First-principles data

## Al<sub>2</sub>InN<sub>3</sub> [I-4m2, no. 119]
HSE06@PBE results
theoretical smallest direct gap: 2.933 eV

## half-Heusler IrHfSb
hybrid DFT (HSE06) results
theoretical band gap: 1.6 eV

## IrPbNaF<sub>6</sub> [P312, no. 149]
DFT (r2SCAN) results
energy of formation: -2.2 eV per atom

## GeSi2N4 [Imma], +1.6% biaxial strain in the (001) plane
SevenNet-0 (machine-learned potential) results
volume: 9 Å³ per atom

## CrMgF<sub>6</sub> [R-3, no. 148]
r²SCAN+U results
shear modulus: 36.2 GPa
Young's modulus: 76 GPa

## MoSi<sub>3</sub>C<sub>4</sub> [P3m1, no. 156]
PET-OMAD-S (machine-learned potential) results
energy of formation: 0.0 eV per atom

## Al<sub>2</sub>GaScN<sub>4</sub> [P4mm, no. 99]
DFT (PBEsol) results
hole mass (harmonic mean over directions): 0.296 m_e
shear modulus (Hill average): 171.0 GPa
Young's modulus (Hill average): 411.1 GPa
elastic constant C11: 486.4 GPa
elastic constant C12: 44.87 GPa

## SnNaF<sub>3</sub> [P6<sub>3</sub>mc, no. 186]
DFT (r2SCAN) results
hydrostatic piezoelectric coefficient: 17.2 pC/N
least principal strain coefficient in a field along the polar axis: 2.3 pC/N
largest piezoelectric shear coefficient: 30.1 pC/N
largest coupling of a shear thickness vibration: 18.0 %

## VNa<sub>6</sub>Br<sub>8</sub> [Fm-3m, no. 225]
r²SCAN+U+rVV10 results
density: 3.44 g/cm³
energy above competing phases: 8 meV/atom

## Al2TeSe [P-6m2]
PBE+D3(BJ) results
hole mass (harmonic mean over directions): 0.330 m_e
shear modulus (Hill average): 17.04 GPa
Young's modulus (Hill average): 42.53 GPa
elastic constant C11: 80.41 GPa
elastic constant C12: 21.08 GPa
elastic constant C13: 9.69 GPa

## Sn<sub>3</sub>Tl<sub>4</sub>Se<sub>5</sub> [P1, no. 1]
hybrid DFT (HSE06) results
theoretical least direct gap: 1.37 eV

## PdLiSb [F-43m, no. 216]
DFT (r2SCAN) results
density: 6.72 g/cm³
energy above competing phases: 46 meV/atom
cohesive energy: 3.31 eV/atom
states at Fermi level: 0.46 per eV per atom

## Ni(OH)2 [Cm]
r²SCAN+U+rVV10 results
largest atomic moment: 1.69 μB
magnetisation: 0.00 T
lead of parallel spins over the best other order: -20 meV per magnetic atom
experiment: Ni(OH)2 (beta, brucite type, P-3m1): ordered moment = 2 μB (powder, for Ni, neutron diffraction)

## Bi<sub>2</sub>Pt<sub>2</sub>Ba [I4/mmm, no. 139], wavelength: 633, thickness: 10
DFT (PBEsol) results
least plasma energy over polarisations: 3.47 eV
ratio of the second-greatest to the greatest of the three principal plasma energies: 1
reflectance at 633 nm: 60 %
plasmonic quality −ε1/ε2 at 633 nm: 0.12
lightness L*: 79
redness a*: 1

## CdTl<sub>3</sub>Cl<sub>5</sub> [I4/mcm, no. 140]
hybrid DFT (HSE06) results
theoretical band gap: 3.5 eV

## TiSiC<sub>2</sub> [R3m, no. 160], ε<sub>biax</sub> = +1% in the (0001) plane
DFT (PBEsol) results
static permittivity: 20

## MgGeO<sub>2</sub> [Cmc2<sub>1</sub>, no. 36]
rev-vdW-DF2 results
energy of formation: -1.9 eV per atom

## VMoN<sub>2</sub> [P-6m2, no. 187]
SevenNet-l3i5 (machine-learned potential) results
energy of formation: -0.6 eV per atom

## YbB<sub>2</sub> [P6/mmm, no. 191]
DFT (r2SCAN) results
remark: the magnetic order is undecided
largest atomic moment: 0.39 μB
magnetisation: 0.00 T
size of the spin polarisation at Fermi level: 0.0 %
lead of parallel spins over the best other order: -1 meV per magnetic atom

## PtSnS<sub>2</sub>Se<sub>2</sub> [Pm, no. 6], two-dimensional crystal, 3-layer stack
DFT (r2SCAN) results
remark: doubtful: it includes the strain energy of another functional's geometry
cleavage energy: 0.0 J/m²

## VCaRb<sub>2</sub>F<sub>6</sub> [Fm-3m, no. 225]
PET-OMat results
rise of pressure for each kelvin at fixed volume and 300 K by a learned potential: 2.53 MPa/K

## TiMn<sub>2</sub>O<sub>6</sub> [P1, no. 1]
r²SCAN+rVV10 results
density: 4.86 g/cm³
energy above competing phases: 40 meV/atom
cohesive energy: 5.69 eV/atom

## ordered Ta<sub>0.5</sub>Nb<sub>0.5</sub>P [Imm2, no. 44], ε<sub>biax</sub> = -3% in the (010) plane
DFT (r2SCAN) results
lowest optical phonon at the zone centre (negative if imaginary): 171.4 cm⁻¹

## Be<sub>3</sub>BrF<sub>5</sub> [P1, no. 1]
hybrid DFT (HSE06) results
theoretical least direct gap: 7.15 eV